Calculated properties

According to r²SCAN, lanthanum oxide (La2O3) [P1, no. 1] (without spin polarization) has a cell volume per atom of 17.9 Å3/atom. Experiment gives La2O3 (Ia-3) a volume of 18.62 Å³/atom (diffraction).
At the r²SCAN level, In3Rh4Sn [I4/mmm, no. 139] shows a cell volume per atom of 16.5 Å3/atom.
According to r2SCAN+U+rVV10, Cs2MnInCl6 [R-3m] has a cell volume per atom of 29.4 Å3/atom.
According to HSE, AlCaCl4F2In [C2, no. 5] has a cell volume per atom of 25.5 Å3/atom.
According to HSE, CuAu-ordered Ga0.5Al0.5As [P-4m2, no. 115] has a cell volume per atom of 22.9 Å3/atom.
At the r²SCAN level, Au2CaSr2 [P4/mbm, no. 127] shows a cell volume per atom of 30.6 Å3/atom.
At the r²SCAN level, Re2SnTi3 [P4/mmm, no. 123] shows a cell volume per atom of 16.2 Å3/atom.
At the r²SCAN level, FO4Tm3 [C2/m, no. 12] shows a cell volume per atom of 14.0 Å3/atom.